Calculated properties

DFT-r2SCAN gives Ti2Zr3Ge3 (P6_3/mcm, #193) a N_4d(EF) of Zr in states/(eV·Zr atom) of 0.48, a N_3d(EF) of Ti in states/(eV·Ti atom) of 0.94, a N_4s(EF) of Ge in states/(eV·Ge atom) of 0.004 and a N_4p(EF) of Ge in states/(eV·Ge atom) of 0.060. HSE06 + spin-orbit coupling gives free carriers (electrons) in TaLiO2 (P6_3/mmc, #194) a thermoelectric power (TEP) at 600 K with doping of 1e+18 per cubic centimetre of -732 μV/K, a thermoelectric power (TEP) at 600 K with doping of 1e+19 per cubic centimetre of -534 μV/K, a thermoelectric power (TEP) at 600 K with doping of 1e+20 per cubic centimetre of -340 μV/K and a thermoelectric power (TEP) at 600 K with doping of 1e+21 per cubic centimetre of -165 μV/K. r2SCAN with HSE06 band edges gives Ni on the Cu site in AlCu2BS4 (I-4, #82) (Wyckoff 2c, x = 0, y = 0.5, z = 0.25, in the chemical potential limit that most favors the defect) an E_form (EF at midgap) of 0.45 eV. DFT-PBEsol predicts that Ba4SbBiO (I4mm, #107) has a lowest q = 0 optical phonon frequency ν_opt (minus sign if imaginary) of 45.37 cm-1, an average lattice thermal conductivity at 300 K of 1.100 W/(m·K), a lattice thermal conductivity κ⊥ (normal to c) at 300 K of 1.257 W/(m·K), a c-axis κ_lat at 300 K of 0.785 W/(m·K) and an average κL at 300 K (isotopically pure) of 1.102 W/(m·K). DFT-HSE06 gives a neutral Rh-on-Zn antisite in ZnPtRhNb (I-4m2, #119) (calculated in a cell of 32 atoms) a density of states within about 0.4 eV of the Fermi energy of 0.273 states/eV per atom. DFT-r2SCAN predicts that BiCuYb (P6_3mc, #186) has a modulus of elasticity in shear of 33.3 GPa, a Young modulus of 83.9 GPa, a Poisson ratio of 0.26, a ρ of 10.7 g/cm3, a bulk modulus of 56.3 GPa and a universal elastic anisotropy (AU) of 0.57. DFT-HSE06 predicts that BiOTeSe2 (P4/nmm, #129) has a theoretical band gap of 0.00 eV. derived from HSE06, and from the study of doping limits (r2SCAN+rVV10, against HSE06's band edges) gives Zn2MgSe3 (Cc, #9) a width of the Fermi-level window between the doping limits of 3.02 eV. r2SCAN+rVV10 gives GaGeTe(0001) with a Zn3P2(101) overlayer a work of separation W_sep of 0.39 J/m², a closest atomic contact across the interface of 2.80 Å and a dipole-induced potential shift at the interface of 0.71 eV. In experiments on unstrained CrAuS2 (R3m), the volume is 18.78 Å³/atom (diffraction). PET-OMat-S (machine-learned potential) predicts that CrAuS2 (R-3m, #166) (+1% isotropic strain within the (10-10) plane) has a V/N of 19.6 Å³ per atom. r2SCAN+U+rVV10 predicts that MoTl2I2Cl4 (C2/m, #12) has an E(VB) − E(VB−1) in the spin channel of the valence-band maximum of 0.05 eV. r2SCAN + spin-orbit coupling gives NaAuSe2 (P21/c) (remark: The undoped crystal's own electrons and holes change the coefficient by 10 μV/K or more up to 10¹⁹ per cm³ at 900 K, and the second set's often at heavier doping and lower temperature too. Those values hang on the gap, and on giving electrons and holes the same relaxation time. r2SCAN usually makes a gap too narrow. HSE06 gives these bands a gap of 1.56 eV) a Seebeck coefficient α at 600 K without doping of -394 μV/K and a Seebeck coefficient α at 900 K without doping of -301 μV/K. r2SCAN+rVV10 gives AuKSe5 (Ibam, #72) a ΔE(VB1–VB2) of 0.00 eV. DFT-r2SCAN gives the PtMo2(310) surface (Cmcm, #63) a surface energy per unit area of 2.45 J/m². DFT-HSE06 predicts that AlPtTa (F-43m, #216) has a theoretical Eg (direct) of 1.21 eV, a theoretical E_gap with SO coupling of 1.12 eV and a theoretical min. direct gap (incl. SOC) of 1.17 eV. vdW-DF3-opt1 gives Pt7W (I4/mmm, #139) a theoretical band gap of 0.00 eV.